Ga2S3 [C2/m] was studied in HSE, where its theoretical band-gap energy equals 1.60 eV. In the lab, Ga2S3 (α) shows an optical gap of 3.42 eV (77 K).

Within HSE, BiLuO₃ [R3c] is found to have a theoretical band-gap energy of 4.25 eV.

Within vdW-DF2, VHfN₂ [P6̄m2] is found to have a theoretical band-gap energy of 0.00 eV.

Within HSE06@PBE, MgZnO2 [R-3m] (+4.5% biaxial strain in the (0001) plane, other dimensions held) is found to have a theoretical band-gap energy of 3.79 eV. Measurements on MgZnO2 (alloy, P63mc) find a band gap of 4.5 eV (film).

SnPbSeTe [R3m] was studied in HSE, where its theoretical band-gap energy equals 0.37 eV.

Within HSE, HgRb₂Se₂ [Pbam] is found to have a theoretical band-gap energy of 2.71 eV.

Ca2Tb3Si3 [P63/mcm] was studied in GGA-PBEsol (remark: 4f levels left out), where its theoretical band-gap energy equals 0.00 eV.

Within GW (G0W0 from PBEsol), CsBrF₆ [R3̄] (uniaxial strain ε = -1.5% along [0001]) is found to have a theoretical band-gap energy of 7.07 eV.

hexagonal CdS was studied in GGA-PBEsol, where its theoretical band-gap energy equals 1.09 eV. As measured, CdS (P63mc) has a band gap of 2.4 eV (bulk).

Within HSE, Bi₃KO₄I₂ [Cm] is found to have a theoretical band-gap energy of 2.71 eV.

PtMgF₆ [R3̄] was studied in HSE, where its theoretical band-gap energy equals 4.73 eV.

The (001) surface of WMoC [P21212] (6.0 Å film) was studied in GGA-PBEsol, where its theoretical band-gap energy equals 0.00 eV.

LiNO₃·H₂O [Imm2] was studied in HSE, where its theoretical band-gap energy equals 5.04 eV.

CrLi₂O₂F [P3̄m1] was studied in r2SCAN+U, where its theoretical band-gap energy equals 3.63 eV.

Within HSE, La₂Ca₄SiTe₅ [P3̄m1] is found to have a theoretical band-gap energy of 0.44 eV.

Within HSE, double perovskite UZnBa₂O₆ is found to have a theoretical band-gap energy of 3.62 eV.

Within DFT-LDA, AlSb [F4̄3m] (uniaxial strain ε = +2.25% along [111]) is found to have a theoretical band-gap energy of 1.04 eV. When unstrained AlSb (sphalerite, F-43m) is measured, the band gap is 1.6 eV (298 K).

Within HSE, HoTlF₄ [Cmcm] (remark: 4f levels left out) is found to have a theoretical band-gap energy of 5.43 eV.

TiSi₂ [I4/mcm] was studied in GGA-PBEsol, where its theoretical band-gap energy equals 0.00 eV. When TiSi2 (ε) is measured, the band gap is 0 eV (metallic, no gap).

zinc-blende SiGe [F-43m] (at 1.5 GPa) was studied in mBJ, where its theoretical band-gap energy equals 1.15 eV. Measurements on Si0.5Ge0.5 (alloy, amorphous) find an optical gap of 1.43 eV (film, hydrogenated a-Si,Ge:H, about 50 at.% Ge, magnetron sputtered, Tauc plot).

PdOs₇ReW [Amm2] was studied in GGA-PBE, where its theoretical band-gap energy equals 0.00 eV.

Sr₂BN₂Cl [R3̄m] was studied in HSE, where its theoretical band-gap energy equals 3.62 eV.

Mg₃CaO₄ [Pm3̄m] was studied in GW (G0W0 from PBEsol), where its theoretical band-gap energy equals 5.82 eV.

TlKF₂ [P4mm] was studied in HSE, where its theoretical band-gap energy equals 3.73 eV.